{"compound": "strontium copper tungstate (Sr2CuWO6)", "space_group": "C2/m, no. 12", "method": "HSE06", "largest spin moment on one atom [μB]": 0.774, "lab value": "Sr2CuWO6 (I4/m): ordered moment 0.57 μB (for Cu, at 3 K, by neutron diffraction, on a powder)"}
{"compound": "MnPt2Se6", "system": "two-dimensional (2D) nanosheet", "method": "sX-LDA", "largest spin moment on one atom [μB]": 4.391}
{"compound": "FeTa2S6", "space_group": "C2/m, no. 12", "system": "two-dimensional (2D) nanosheet, number of layers: 2", "method": "HSE06", "largest spin moment on one atom [μB]": 2.526}
{"compound": "Mg2HfO4", "space_group": "Fd-3m, no. 227", "system": "N_{O}, N doping level: 12.5%", "method": "r2SCAN", "remark": "doubtful", "largest spin moment on one atom [μB]": 0.555}
{"compound": "Sr2Mn3As2O2", "space_group": "I-4m2", "system": "on the lattice of Ba2Mn3As2O2", "method": "HISS", "largest spin moment on one atom [μB]": 4.539, "lab value": "unstrained Sr2Mn3As2O2 (I4/mmm): ordered moment 3.4 μB (for Mn in the Mn₂As₂ layers, at 4 K, by neutron diffraction)"}
{"compound": "Cs3CuF6", "space_group": "P-1, no. 2", "system": "at 2 GPa", "method": "HSE06", "largest spin moment on one atom [μB]": 1.300}
{"compound": "uranium(V,VI) oxide (U3O8)", "space_group": "Cmmm, no. 65", "system": "+2.25% biaxial strain parallel to (010)", "method": "HSE06", "largest spin moment on one atom [μB]": 0.848, "energy relative to the unstrained cell [meV/atom]": 18.69, "mean in-plane stress, positive in tension [GPa]": 8.438}
{"compound": "CoSnF6", "space_group": "R-3, no. 148", "method": "DD-r2SCANH", "largest spin moment on one atom [μB]": 2.784}
{"compound": "Ti3SiO8", "space_group": "Cm, no. 8", "system": "substitutional vanadium on the titanium site (5-fold site), 1 in every 9 substituted", "method": "PBEsol", "remark": "doubtful: the result may have an error that comes from the set-up or the analysis", "largest spin moment on one atom [μB]": 0.657}
{"compound": "InMnGaF6", "space_group": "P312, no. 149", "system": "(11-20) facet, 10.9 Å slab", "method": "HSE06", "largest spin moment on one atom [μB]": 4.462}
{"compound": "NaGdSe2", "space_group": "R-3m, no. 166", "system": "ε_biax = -2.4% in the (0001) plane, all other strains zero", "method": "PBEsol0", "largest spin moment on one atom [μB]": 7.027, "energy relative to the unstrained cell [meV/atom]": 11.48, "mean in-plane stress, positive in tension [GPa]": -3.162}
{"compound": "Sr2CrTaO6", "space_group": "I4/m", "method": "mBJ", "remark": "not the ground state", "largest spin moment on one atom [μB]": 2.699}